Computed values

Crystal; Space group; Case; Method; Remark; Result; expt.
monoclinic CoCuO8S2; P2_1/c, No. 14; -; r2SCAN+U; -; "K/μ 1.78; v_l 5.63 km/s; transverse sound velocity 3.19 km/s; Debye-averaged speed of sound 3.55 km/s; Debye temperature T_D 468 K; κ_min 1.3 W m-1 K-1"; -
tetragonal BaBi2Mg; I4/mmm, No. 139; -; r2SCAN+rVV10; -; bulk elastic modulus 35 GPa; -
VF4; Pmna; -; r2SCAN+U+rVV10; -; calculated minimum direct band gap 2.11 eV; -
monoclinic O3Sr2Zn; C2/c, No. 15; -; DFT (r2SCAN); -; C46 -4.8 GPa; -
GaBr3; P21/c; -; r2SCAN+rVV10; -; "hole eff. mass (b direction) 2.3 mₑ; hole band mass in a direction inclined at 2° to [001] 2.6 mₑ; m_h* (2° from a*) 8.4 mₑ"; -
La2CuSiN4; P4mm; -; DFT (r2SCAN); -; "density 6.81 g cm⁻³; formation energy ΔE_cp relative to the most competing phases 325 meV atom⁻¹; cohesive energy E_c 5.38 eV/atom; DOS(E_F) 0.20 per eV per atom"; -
orthorhombic ordered Cd0.75Zn0.25O; Pmn2_1, No. 31; conduction electrons; HSE06 with spin–orbit coupling; -; "absolute Seebeck coefficient S(T = 900 K) at doping level N = 1e+18 cm⁻³ -425 μV/K; absolute Seebeck coefficient S(T = 900 K) at doping level N = 1e+19 cm⁻³ -234 μV/K; absolute Seebeck coefficient S(T = 900 K) at doping level N = 1e+20 cm⁻³ -88 μV/K"; -
Fm-3m Al(111) on R-3m RbNdS2(0001); -; -; r2SCAN+rVV10; this method failed a lab check: work of separation; work of separation 0.223 J m⁻²; -
monoclinic V2O3 (vanadium trioxide); C2/m, No. 12; -; DFT (r2SCAN); -; "cell parameter a 10.87 Å; lattice constant b 2.740 Å; unit-cell edge length c 6.810 Å; density 5.236 g cm⁻³; ⟨d_NN⟩ 1.893 Å; β angle of the conventional unit cell 110.4 deg"; V2O3 (R-3c): density = 4.87 g/cm³ (293 K)
hexagonal MnNbSi; P-62m, No. 189; -; DFT (r2SCAN); -; cell volume per atom 14.4 Å³/atom; volume = 14.07 Å³/atom (diffraction)
pyrochlore gadolinium titanate; -; neutral O vacancy; DFT (r2SCAN); -; change in total cell magnetization due to one vacancy 1.99 Bohr magnetons; -
monoclinic ordered Al0.75In0.25P; Cm, No. 8; -; GFN1-xTB (tight binding); -; cell volume per atom 22.7 Å³/atom; -